Computed values

* Br7 P1 in Pnma: r2SCAN+rVV10 nearest-neighbour P–Br distance 2.16 Å, distance between nearest bromine atoms 2.42 Å
* Al1 Cs1 Rb2 Sb2 in Ibam: r2SCAN+rVV10 shifted to the HSE06 gap calculated E_onset − Eg 0.33 eV, optical absorption edge at 10 μm⁻¹ (direct transitions only) 1.93 eV, α at 589 nm (direct transitions only) 17 per μm, ideal solar conversion efficiency of a 0.5 micron thick PV cell without phonon-assisted absorption 23.4 %
* NdScOS2 in P4/nmm: MACE-MPA-0 (machine-learned potential) elastic stiffness c44 29.68 GPa, Poisson's ratio (Voigt–Reuss–Hill average) 0.284, polycrystalline longitudinal elastic wave velocity vl 5.447 km s⁻¹, transverse wave speed cT in a polycrystalline solid 2.992 km s⁻¹, θD^el 366.2 K
* As3 In4 P1 in Pmm2, antisite P on the In sublattice, at (0, 0, 0), Wyckoff 1a: r2SCAN+rVV10 with HSE06 band edges (remark: further charges may be stable) unpaired-electron count n_unp at a net charge of +2 0.00, unpaired-electron count n_unp at a net charge of +1 1
* kagome Fe3Sn2: r²SCAN magnetic moment per atom 1.5 μB/atom; vs experimental value: net moment 1.26 μB/atom (roughly, at 5 K, by magnetometry, on a single crystal)
* La4PdAgAu2 in R-3m: r²SCAN (remark: metallic, and in good metals electrons carry most of the heat) B/G 4.52, longitudinal sound velocity vL 3.10 km s⁻¹, transverse acoustic velocity 1.28 km s⁻¹, Debye-averaged speed of sound 1.45 km s⁻¹, Debye temperature (ΘD) 145 K, theoretical minimum κL 0.35 W/(m·K)
* Sr2TiBiSe6 in R-3: r2SCAN-L (remark: doubtful: the average over energy may be far from the value at the Fermi level itself, and can even change the other way) density of states within about 0.2 eV of the Fermi energy 0.661 states/eV per atom
* alpha-cristobalite SiO2 in P41212: r²SCAN lowest zone-center optical phonon frequency (negative if imaginary) 50.87 cm⁻¹
* Cs1 H6 K2 Mn1 in I4/mmm: HSE06 calculated band gap 2.0 eV
* C1 Ge1 Si2 (110) in Fmm2, film thickness 9.7 Å: HSE06 calculated band gap 0.9 eV
* Ge4 Se3 Te1 in R3m, N replacing Se, at the chemical potential limit most favorable to the defect: r2SCAN+rVV10 with HSE06 band edges defect formation enthalpy with the Fermi energy at midgap 2.49 eV
* Bi2 Ca8 Ir1 in C2/m: r²SCAN Ir 5d PDOS per atom integrated over occupied states 8.8, occupied Ir 5d band centre relative to EF -1.97 eV, Bi 6s PDOS per atom integrated over occupied states 1.9, occupied Bi 6s band centre relative to EF -11.20 eV, Bi 6p PDOS per atom integrated over occupied states 4.9, occupied Bi 6p band centre relative to EF -2.75 eV
* ZnGa2Sn in Cmcm: r²SCAN Sn 5s PDOS per atom integrated over occupied states 1.6, occupied Sn 5s band centre relative to EF -6.33 eV, Sn 5p PDOS per atom integrated over occupied states 2.2, occupied Sn 5p band centre relative to EF -3.77 eV
* ZrS2Br2 in C2/m, sheet, 2 layers: r2SCAN+D3(BJ) energy of cleavage 0.2 J/m2
* O7 P1 Ti2 V1 in P1: r2SCAN+U B/G 2.49, longitudinal sound velocity vL 7.51 km s⁻¹, transverse acoustic velocity 3.84 km s⁻¹, Debye-averaged speed of sound 4.30 km s⁻¹, Debye temperature (ΘD) 561 K, theoretical minimum κL 1.6 W/(m·K)
* Ca3 Ge2 O14 Sc3 Ta1 in P321: HSE06 calculated band gap 6.0 eV